First-principles data

CrNi2Pt8 (space group C2/m, No. 12) / DFT-r2SCAN / plasma frequency 3.93 eV / square root of the mean-square Fermi velocity 3.19 ×10⁵ m/s / product of electrical resistivity ρ and carrier mean free path λ 11.7 ×10⁻¹⁶ Ω m² / ω_p,min 3.66 eV / maximum plasma energy ħω_p 4.19 eV / resistivity–mean free path product along the best axis 9.69 ×10⁻¹⁶ Ω m²
BaSnGeO5 (space group C2/c, No. 15), holes / HSE06+SOC / thermopower at 900 K for a doping level of 1e+18 cm⁻³ 790 μV/K / thermopower at 900 K for a doping level of 1e+19 cm⁻³ 591 μV/K / thermopower at 900 K for a doping level of 1e+20 cm⁻³ 393 μV/K / thermopower at 900 K for a doping level of 1e+21 cm⁻³ 194 μV/K
vacancy-ordered double perovskite Cs2TeI6, V_Te, in equilibrium with the phases into which the crystal would decompose / r²SCAN+rVV10 with HSE06 band edges / defect formation energy at mid-gap 2.14 eV
AgCu3S3 (space group R-3, No. 148) / DFT-r2SCAN / number of 4d electrons per silver atom in filled states 9.8 / silver 4d band centre (filled states only, Fermi level at zero) -3.64 eV / number of 3d electrons per copper atom in filled states 9.6 / copper 3d band centre (filled states only, Fermi level at zero) -2.55 eV / number of 3p electrons per sulfur atom in filled states 4.9 / sulfur 3p band centre (filled states only, Fermi level at zero) -3.81 eV
Os(NH3)4(NO)Cl3 (space group I4mm) / DFT-HSE06 / computed smallest valence-to-conduction band separation at the same k-point 3.91 eV / computed fundamental gap including spin–orbit effects 3.77 eV / computed lowest direct energy gap with spin–orbit effects 3.77 eV
K2BiSbS4 (space group P2/m) / r²SCAN shifted to the HSE06 gap+SOC / refractive index n (λ → ∞) 2.88 / electronic contribution to the dielectric constant 8.32 / refractive index at a wavelength of 589 nm 3.52 / long-wavelength refractive-index anisotropy 0.317 / Δn(589 nm) 0.700 / photon energy hν at the 1 per micron onset of direct absorption 1.91 eV
bilayer MgAl2S4 / r²SCAN+rVV10 (remark: this method failed a lab check: work of separation) / W_sep 0.240 J m⁻²
AgCuAl2Te4 (space group I-4, No. 82), V_Te / DFT-HSE06 / E(2+/0) - E_VBM 0.32 eV / E_CBM - E(2+/0) 1.80 eV / E(0/−) - E_VBM 1.18 eV / E_CBM - E(0/−) 0.94 eV / E(−/2−) - E_VBM 1.59 eV / E_CBM - E(−/2−) 0.53 eV
SrAgPt2Sn (space group I-4m2, No. 119), on the lattice of SrMgPt2Sn / DFT-r2SCAN / ρ × λ parallel to the c axis 15.43 10⁻¹⁶ Ω m²
ZrTa3C4 (space group C2/m, No. 12) / rev-vdW-DF2 / density of states N(E) averaged over approximately E_F ± 0.2 eV 0.297 states/eV per atom
Fm-3m Co2MnAl(111) covered by I4/mmm MoSi2(110) / r²SCAN+rVV10 / ideal work of separation 4.50 J m⁻² / minimum distance across the interface d_min 2.15 Å / work function of MoSi2 minus that of Co2MnAl -0.04 eV
Y2TiZnAs2O2 (space group P-4m2) / DFT-r2SCAN / partial DOS of Y 4d states at E_F per eV and Y atom 0.19 / partial DOS of Ti 3d states at E_F per eV and Ti atom 1.75 / partial DOS of Zn 3d states at E_F per eV and Zn atom 0.018 / partial DOS of As 4s states at E_F per eV and As atom 0.003 / partial DOS of As 4p states at E_F per eV and As atom 0.24 / partial DOS of O 2p states at E_F per eV and O atom 0.031
Sr3SiO (space group Pnma), holes / r²SCAN+SOC (remark: The undoped crystal's own electrons and holes change the coefficient by 10 μV/K or more up to 10¹⁸ per cm³ at 600 K and up to 10¹⁹ at 900 K, and the second set's often at heavier doping and lower temperature too. Those values hang on the gap, and on giving electrons and holes the same relaxation time. r2SCAN usually makes a gap too narrow. HSE06 gives these bands a gap of 0.71 eV) / peak thermoelectric power factor per relaxation time at 300 K 8.8 ×10¹⁰ W/(m K² s) / peak thermoelectric power factor per relaxation time at 600 K 22 ×10¹⁰ W/(m K² s) / peak thermoelectric power factor per relaxation time at 900 K 32 ×10¹⁰ W/(m K² s)
Y2NiRhO6 (space group C2/m, No. 12) / DFT-HSE06 / magnitude of the largest Ni magnetic moment within atomic spheres 1.66 Bohr magnetons / magnitude of the largest Rh magnetic moment within atomic spheres 0.58 Bohr magnetons / magnitude of the largest O magnetic moment within atomic spheres 0.10 Bohr magnetons
VSbO4 (space group I41md, No. 109) / DFT-r2SCAN / volumetric mass density 5.96 g/cm3 / crystal binding energy relative to isolated atoms 5.17 eV atom⁻¹; vs lab value: VSbO4 (P42/mnm): density 5980 kg/m³
TlAuZrSe3 (space group P21/m, No. 11) / r²SCAN+rVV10 / computed smallest valence-to-conduction band separation at the same k-point 0.83 eV / computed fundamental gap including spin–orbit effects 0.69 eV
P-3m1 Ta2C(0001) covered by Fm-3m Pt(111), coincidence cell 3 / r²SCAN+rVV10 / ideal work of separation 6.06 J m⁻² / minimum distance across the interface d_min 2.52 Å / work function of Pt minus that of Ta2C 0.726 eV
Ba3Ge4 (space group Immm, No. 71) / DFT-r2SCAN / atomic volume 30.6 Å³/atom; vs lab value: Ba3Ge4 (Cmmm): volume 31.12 Å³/atom (diffraction)
Y6As2TeS3 (space group C2/m) / DFT-r2SCAN / imaginary dielectric function ε_2 (interband only) at 3 eV 4.5 / imaginary dielectric function ε_2 (interband only) at 5 eV 7.0
amorphous Ta0.84Sc0.1Mg0.06Ox / DFT-r2SCAN (remark: a learned potential made the glass) / total dielectric constant (electronic + ionic) 18.032
Ba4YCuW2O12 (space group P4/mmm, No. 123), electrons / HSE06+SOC / thermopower at 900 K for a doping level of 1e+18 cm⁻³ -612 μV/K / thermopower at 900 K for a doping level of 1e+19 cm⁻³ -417 μV/K / thermopower at 900 K for a doping level of 1e+20 cm⁻³ -220 μV/K / thermopower at 900 K for a doping level of 1e+21 cm⁻³ -59 μV/K
La4PdPtI2 (space group P2/m) / r²SCAN+rVV10 / number of 5d electrons per platinum atom in filled states 8.7 / platinum 5d band centre (filled states only, Fermi level at zero) -4.08 eV / number of 5p electrons per iodine atom in filled states 5.3 / iodine 5p band centre (filled states only, Fermi level at zero) -5.25 eV
V6O13 (space group C2/m, No. 12) / DFT-r2SCAN / bulk modulus B 185 GPa
(010) YScFe2CGe2 surface (space group Cm, No. 8), 3.9 Å film / HSE03 (remark: doubtful: it includes the strain energy of another functional's geometry) / E_surf 1.97 J m⁻²